First-principles data

We ran DFT (r2SCAN) on BaP2TeO8 (R32) and found that its volume per atom is 13.8 A^3/atom.

When CoPt2Ni8 (C2/m) (biaxially strained by +0.5% in the (010) plane) is calculated with DFT (PBEsol), the volume per atom is 11.4 A^3/atom.

We ran r2SCAN+D3(BJ) on Ti2V2SSe7 (P3m1) and found that its volume per atom is 20.9 A^3/atom.

We ran r2SCAN+rVV10 on C15H14N2O4 (C2/c) and found that its volume per atom is 9.1 A^3/atom.

When TiMo7 (P4/mmm) is calculated with DFT (r2SCAN), the volume per atom is 15.6 A^3/atom.

When WTa2V3C3 (P3m1) is calculated with DFT (LDA), the volume per atom is 11.7 A^3/atom.

When AuAl3S5 (P21/m) (no spin) is calculated with r2SCAN+rVV10, the volume per atom is 19.0 A^3/atom.

We ran r2SCAN+rVV10 on TlLaS2 (R-3m) and found that its volume per atom is 28.8 A^3/atom.

We ran HSEsol on β-magnesium hydride (Pa-3) and found that its volume per atom is 9.0 A^3/atom. In the lab, MgH2 (P42/mnm) shows a volume of 10.27 Å³/atom (diffraction).

When NaBeAs (P63/mmc) (-2% biaxial strain in the (10-10) plane) is calculated with DFT (PBEsol), the volume per atom is 17.9 A^3/atom. As measured, unstrained NaBeAs (P63/mmc) has a volume of 18.85 Å³/atom (diffraction).

We ran hybrid DFT (HSE06) on LaCo2Sn2B (P4/mmm) and found that its volume per atom is 17.8 A^3/atom.

We ran HISS on Sr2CuAl (R3m) and found that its volume per atom is 34.9 A^3/atom.

When RePtAg (R-3m) is calculated with DFT (r2SCAN), the volume per atom is 15.6 A^3/atom.

We ran DFT (r2SCAN) on Ag37Pb2 (P-3) and found that its volume per atom is 18.1 A^3/atom.

When Cs2ScPaTe4 (P2/m) is calculated with r2SCAN+rVV10, the volume per atom is 37.4 A^3/atom.

When NiP4O11 (nickel ultraphosphate) (P21/c) is calculated with r2SCAN+U, the volume per atom is 12.8 A^3/atom. Measurements on it find a volume of 12.85 Å³/atom (299 K, diffraction).

When Rb3PaS8 (I-42m) is calculated with r2SCAN+rVV10, the volume per atom is 29.1 A^3/atom.

When LaTaIr (P4/nmm) is calculated with DFT (r2SCAN), the volume per atom is 23.8 A^3/atom.

When Li2Co2Rh2Ga5 (R-3m) is calculated with DFT (r2SCAN), the volume per atom is 13.0 A^3/atom.

We ran DFT (r2SCAN) on W2AlB (P63/mmc) and found that its volume per atom is 13.6 A^3/atom.

When NaAu3ZrTe4 (Imm2) is calculated with DFT (r2SCAN), the volume per atom is 30.8 A^3/atom.

We ran r2SCAN+D4 on As8S3 (R-3m) and found that its volume per atom is 22.2 A^3/atom.

When Y3TaN4 (Cmmm) is calculated with DFT (r2SCAN), the volume per atom is 13.2 A^3/atom.

When LaCoAs2 (P4/nmm) is calculated with MACE-MPA-0 (machine-learned potential), the volume per atom is 20.3 A^3/atom.